Calculations on ordered Mg0.25Cd0.75Se (I-42m, No. 121) with r2SCAN+rVV10 yield a bulk modulus B0 of 53 GPa. With DD-r2SCANH with spin-orbit coupling, we obtain for SrBe3O4 (P-62c) a calculated VBM–CBM gap of 7.42 eV. Calculations on ordered Ba0.5Ca0.5H2 (Pmc21, No. 26) (temperature: 800) with PET-MAD yield a mean linear thermal expansion coefficient from 300 to 800 K by molecular dynamics with a universal interatomic potential of 33.3 ppm/°C. Calculations on YRu2Ge2 (I4/mmm, No. 139) with r²SCAN yield a minimum eigenvalue of the electron-phonon resistivity tensor ρe-ph at 300 K of 13.77 μΩ cm. With PBEsol+DMFT at 600 K, paramagnetic, we obtain for jimboite (manganese orthoborate) (double counting: following, kelvin: 600) a DMFT band gap in the paramagnetic phase of 4.7 eV, a maximum single-axis long-lived local moment of the paramagnetic phase from DMFT of 4.9 μ_B and a maximum DMFT instantaneous local moment √⟨m_z²⟩ of 4.88 μ_B. With PBEsol+SOC, we obtain for Zr2HfC3 (P-3m1) (remark: doubtful: it includes the strain energy of another functional's geometry) a heat of formation of -0.96 eV per atom. Calculations on K3Ni3MnO8 (C2/m, No. 12) with r2SCAN+U yield a heat of formation of -1.41 eV per atom. With PET-OMat-S (machine-learned potential), we obtain for the (010) surface of VWSi4 (Cmmm) (15.6 Å film) a surface formation energy of 2.20 J m-2. With GGA-PBEsol, we obtain for Na3BaTl2 (P6/mmm) a density ρ of 5.23 g/cm³ and an electronic density of states at the Fermi level N(EF) of 0.57 per eV per atom. Calculations on B3 beryllium telluride (at 6 gigapascals) with PET-OMAD-S (machine-learned potential) yield an atomic volume of 20.3 Å³ per atom. Calculations on TaO2(ClO2) (C2, No. 5) with r2SCAN+rVV10 yield a magnetic moment of 0.00 Bohr magnetons per atom. With PET-OMat-S (machine-learned potential), we obtain for AlB2-type MgB2 (P6/mmm) (at 20 GPa) a min. optical phonon freq. at Γ (imag. as negative) of 389.7 cm^-1. With GGA-PBE, we obtain for CaZnSe2 (P3m1, No. 156) a min. optical phonon freq. at Γ (imag. as negative) of 42.26 cm^-1, an ε∞ (isotropic average) of 5.709 and a mean long-wavelength refractive index of 2.389. With r²SCAN, we obtain for La2Cd7In2Bi9 (Cm, No. 8) (spin-unpolarized) a density ρ of 7.82 g/cm³, a cohesive energy per atom of 2.27 eV per atom and an electronic density of states at the Fermi level N(EF) of 0.21 per eV per atom. Experimentally, NaCrTe2 (P-3m1) has a saturation moment per atom of 0.65 μB (single crystal, in a saturating field, 2 K, SQUID magnetometry). With r²SCAN, we obtain for NaCrTe2 (P-3m1, No. 164) a magnetic moment of 0.00 Bohr magnetons per atom. Calculations on Mg2ScSbO6 (R3, No. 146) with r²SCAN yield an atomic volume of 11.1 Å³ per atom. Calculations on Sr13Ni2Zn4 (Immm, No. 71) with r²SCAN yield an atomic volume of 40.2 Å³ per atom. With r2SCAN+rVV10, we obtain for Hf(SeO3)2 (hafnium(IV) selenite) (P-3, No. 147) a density ρ of 5.34 g/cm³, an energy above the convex hull of competing phases of 29 meV/atom and a cohesive energy per atom of 5.06 eV per atom. Measurements on Ga0.5In0.5N (alloy, wurtzite, P63mc) find a band gap of 1.75 eV (film, 295 K, optical absorption). With HSE, we obtain for ordered Ga0.5In0.5N (R-3m, No. 166) a calculated VBM–CBM gap of 1.76 eV. Calculations on HfZrTiN3 (I4mm) with PET-OMAD-S (machine-learned potential) yield a GH of 148.8 GPa, a Young's modulus (Voigt–Reuss–Hill average) of 372.4 GPa, an elastic constant C11 of 450.8 GPa, an elastic constant C12 of 213.2 GPa, an elastic constant C13 of 110.8 GPa and an elastic constant C33 of 477.9 GPa. With GGA-PBEsol, we obtain for LiCaAg (Pnma) (wavelength: 350, thickness: 10) a reflectivity difference ΔR between polarisations at λ = 350 nm of 10 points. With r²SCAN, we obtain for MgAlPS (Pmc21) a calculated VBM–CBM gap of 2.71 eV. Calculations on the (11-22) surface of AcInGe (P3m1, No. 156) with r²SCAN yield a surface formation energy of 0.79 J m-2. With r²SCAN, we obtain for LiRuF4 (P21/c) (remark: the magnetic order is undecided) a maximum local magnetic moment of 0.63 μ_B, a magnetization of 0.17 T and an energy of the lowest non-ferromagnetic order relative to the ferromagnetic state of 0.0 meV per magnetic atom.